Measured properties

composition & method & unit cell volume [Å³] \\
\hline
BiRhO3 (Pnma, Z = 4, synchrotron X-ray powder diffraction) & experiment & 241.6 \\
Ba2YPaO6 (Fm-3m, Z = 4, X-ray powder camera) & experiment & 662.6 \\
N2H10CuC4O4Cl2 (C2/c, 92 atoms per cell, 120 K, diffraction) & experiment & 930.1 \\
Cs2TlMoF6 (elpasolite, Fm-3m, Z = 4, powder diffraction) & experiment & 827.9 \\